Calculated properties

Calculations on Al_{Mg} in Mg2VN3 (space group Cmc21, No. 36) with r2SCAN with HSE06 band edges yield a zero-phonon energy for hole capture at a centre of charge 0 of 2.48 eV, a lattice reorganization energy λ (h⁺ capture, initial q = 0) of 0.23 eV, a ⟨ħω⟩ (h⁺ capture, initial q = 0) of 93 meV and a luminescence band maximum for radiative capture of a hole by the defect with charge 0 of 2.25 eV. With r²SCAN, we obtain for RbAtF2 (space group R-3m, No. 166) a band-gap shift per unit pressure of -106 meV/GPa, a calculated band gap volume deformation potential of 1.72 eV, a calculated direct band gap deformation potential ∂Eg,dir/∂ln V of 1.62 eV and a K of 16.2 GPa. With r²SCAN, we obtain for a random solid solution of Sc0.733Ca0.267S (space group Fm-3m, No. 225) a mixing enthalpy of 39.1 meV atom⁻¹, a regular-solution interaction parameter of 0.400 eV per shared site, a density of 3.33 g/cm3 and a relative excess volume V^E/V_Vegard of -0.8 %. With r2SCAN+rVV10 with HSE06 band edges, we obtain for the face-centered cubic Rh(110)/cubic SiGe(110) contact (remark: this method failed a lab check: a barrier's change between two metals on one substrate) an electron injection barrier of 0.735 eV and a hole injection barrier of 0.273 eV. With r²SCAN, we obtain for Hf2CrIr (space group Fm-3m, No. 225) an absolute value of the spin moment μS at the Hf site (SOC included) of 0.16 μB, an absolute value of the spin moment μS at the Cr site (SOC included) of 1.35 μB and a net spin magnetic moment including spin–orbit interaction of 0.90 μB per formula unit. Calculations on Ca2MnAl2Si3O13 (space group P21/m, No. 11) with r2SCAN+U shifted to the HSE06 gap yield a refractive index along the b axis at 589 nm of 1.83, a principal index of refraction at λ = 589 nm with vibration direction 7° from c of 1.85 and a n (λ = 589 nm, E nearly ⊥ bc) of 1.90. Calculations on Na6CoS4 (space group P63mc, No. 186) with r²SCAN yield a zz component of the Co electric-field-gradient tensor in its principal axis system of -0.34 ×10²¹ V/m², an asymmetry parameter η of the Co EFG tensor of 0.10, an abs(CQ) for Co of 3.46 MHz and a maximum cobalt nuclear quadrupole resonance (NQR) frequency of 0.741 MHz. With r2SCAN+U, we obtain for purpurite (MnPO4) a heat of formation of -2.33 eV/atom. With r2SCAN+rVV10, we obtain for C5H5ClCuN2O3 (space group C2/c) an energy above the convex hull of 198 meV atom⁻¹, a cohesive energy of 4.80 eV/atom and a density of 2.25 g/cm3. With r2SCAN shifted to the HSE06 gap, we obtain for Ag2BiO3 (space group Pnn2) a static index of refraction (electronic only) of 2.73, an ε_inf of 7.47, a refractive index at a wavelength of 589 nm of 2.98, a long-wavelength Δn of 0.131, a birefringence value (Δn) at λ = 589 nm of 0.743 and a direct absorption edge (α = 1 μm⁻¹) of 1.64 eV. With r²SCAN, we obtain for Li2RhIn (space group F-43m, No. 216) a real relative permittivity (n² − k²) at 633 nm of -11 and an ε2 at 633 nm of 12. Calculations on a Pt2PdNi3(11-20) slab (space group P3m1, No. 156) (4.0 Å thin film) with EAM (force field) yield a surface energy σ of 2.24 J/m². With r²SCAN, we obtain for ordered Sn0.75Ge0.25O2 (space group Immm, No. 71) an rms displacement of O along the a axis at 298 K of 0.061 Å, an rms vibrational amplitude of O in the b direction at 298 K of 0.076 Å and a root-mean-square displacement of oxygen along the c axis at 298 K of 0.078 Å. Calculations on ordered ZnSiAs0.5PSb0.5 (space group P1, No. 1) with r²SCAN yield a me* of 0.26 mₑ. With r2SCAN+rVV10, we obtain for NaBiIn4S8 (space group R3m) an E(VB) − E(VB−1) of 0.63 eV. With r2SCAN + spin-orbit coupling, we obtain for MoCr2Pt9 (space group P4/mmm, No. 123) a chromium orbital moment m_orb for S ∥ c of 0.110 μB and a Cr orbital moment for magnetization along the a axis of 0.109 μB. With r²SCAN, we obtain for BaPd2Al3 (space group Cmcm, No. 63) an imaginary part of the interband dielectric function at 3 eV of 11 and an imaginary part of the interband dielectric function at 5 eV of 5.8. Calculations on ScCu (space group Cmcm, No. 63) with r²SCAN yield a R at λ = 450 nm of 40 %, a R at λ = 550 nm of 52 %, a R at λ = 633 nm of 64 % and a R at λ = 650 nm of 65 %. Calculations on La8Ge5Bi (space group I-4, No. 82) with r²SCAN yield a PDOS(EF) of lanthanum 5d orbitals per eV per atom of La of 0.90, a PDOS(EF) of lanthanum 4f orbitals per eV per atom of La of 0.066, a PDOS(EF) of germanium 4s orbitals per eV per atom of Ge of 0.008, a PDOS(EF) of germanium 4p orbitals per eV per atom of Ge of 0.093, a PDOS(EF) of bismuth 6s orbitals per eV per atom of Bi of 0.005 and a PDOS(EF) of bismuth 6p orbitals per eV per atom of Bi of 0.063. With r2SCAN+rVV10 shifted to the HSE06 gap, we obtain for K2Cu2ZrTe4 (space group C222, No. 21) a calculated absorption edge offset above Eg of 0.53 eV, a direct absorption edge (α = 10 μm⁻¹) of 2.46 eV, an α_dir(589 nm) of 0.67 per μm and an ideal solar cell efficiency for a 0.5 μm thick absorber with direct absorption only of 16.3 %. With r²SCAN, we obtain for RbY(SeO3)2 (space group Pnma, No. 62) an average volume per atom of 17.6 A^3/atom. Experimentally, RbY(SeO3)2 (Pnma) has a volume of 17.33 Å³/atom (298 K, diffraction). With r2SCAN+rVV10, we obtain for B1 LaBi(100) on a cubic RuGe(100) substrate a minimum atom–atom distance between film and substrate of 2.74 Å and a potential step due to the interface dipole of -0.811 eV. Calculations on Hf5RhNi4 (space group P4/mmm, No. 123) with r²SCAN yield a density of states N(E) averaged over approximately EF ± 0.2 eV of 0.813 states/eV per atom. Calculations on pyrite-type SiO2 (space group Pa-3, No. 205) with AM05 yield a lowest zone-centre optic mode frequency (negative when imaginary) of 320.6 cm⁻¹, an average high-frequency dielectric constant of 4.024, a directionally averaged long-wavelength refractive index of 2.006 and a double refraction (ne − no) of 0.000. Measurements on SiO2 (amorphous) find an electronic permittivity of 2.13 (293 K, square of refractive index) and a refractive index of 1.458 (fibre core). Measurements on SiO2 (quartz, P3121) find a size of the birefringence of 0.00903 (single crystal, at 656 nm).